Computed values

Compound & Symmetry & Case & experiment & Functional & Remark & Result \\
\hline
monoclinic CaBi(PO4)Cl2 & C2 & - & - & r2SCAN+rVV10 & - & magnetic moment per atom 0.00 μB per atom \\
Ni3Cu & C2/m & - & - & DFT (r2SCAN) & - & Ni 3d partial density of states at the Fermi level per eV per Ni atom 0.99; Cu 3d partial density of states at the Fermi level per eV per Cu atom 0.20 \\
hexagonal Tb3Mn3Ga2Si & P-62m & - & - & DFT (r2SCAN) & - & rms displacement of Tb along c at 298 K 0.079 angstrom; u_rms of Tb perpendicular to c at 298 K 0.085 angstrom; rms displacement of Mn along c at 298 K 0.090 angstrom; u_rms of Mn perpendicular to c at 298 K 0.088 angstrom; rms displacement of Ga along c at 298 K 0.079 angstrom; u_rms of Ga perpendicular to c at 298 K 0.086 angstrom \\
monoclinic LiBa2ReN4 & P2_1/m & electrons in the conduction band & - & HSE06 + SOC & - & S at carrier concentration 1e+18 cm⁻³ and T = 600 K -568 μV/K; S at carrier concentration 1e+19 cm⁻³ and T = 600 K -371 μV/K; S at carrier concentration 1e+20 cm⁻³ and T = 600 K -182 μV/K; S at carrier concentration 1e+21 cm⁻³ and T = 600 K -45 μV/K \\
cubic NiS2 & - & - & volume 15.24 Å³/atom (135 K, diffraction) & DFT (r2SCAN) & - & volume per atom 15.4 Å^3/atom \\
TaCo2Ir & P4/mmm & - & - & DFT (r2SCAN) & - & magnetization 0.36 T; P(E_F) -63 % \\
cubic RhPtNiGa & F-43m & ε_biax = +2.25% in the (110) plane, all other strains zero & - & PBEsol+DMFT & - & maximum PM-phase persistent d-shell moment 0.715 μB; largest instantaneous d-shell magnetic moment 1.187 μB \\
P2_1/m HfS3 (001)/P2_1/c SrBiO3 (10-1) heterointerface & - & - & - & r2SCAN+rVV10 with HSE06 band edges & - & valence-band offset (HfS3 minus SrBiO3) -0.520 eV; conduction-band offset (HfS3 minus SrBiO3) 0.328 eV \\
ZnTe & F-43m & vacancy of Zn next to interstitial H & - & DFT (r2SCAN) & v_Zn–H_i(-3) is lower with its parts further apart & pair binding energy for Vac_{Zn}⁻² + H_{i}⁻¹ → (Vac_{Zn}-H_{i})⁻³ (positive means attraction) -0.62 eV \\
trigonal ZrNbC2 & P-3m1 & - & - & DFT (PBEsol) & - & ω_log 28.6 meV; intrinsic London penetration depth 62 nm; ξ_clean 94 nm; superconducting gap variation over the Fermi surface 75 %; λ_ep⟨(ħω)²⟩ 1037 meV² \\
Ti4SbAsN2 & P-6m2 & - & - & DFT (r2SCAN) & - & DOS at the Fermi level (SOC included) 0.51 per eV per atom \\
ZnSnSb2 & I-42d & Al on Zn's site, in the growth that favours it most & - & r2SCAN+rVV10 with HSE06 band edges & - & formation energy at the VBM for charge state +1 0.06 eV; formation energy at the VBM for charge state 0 0.63 eV \\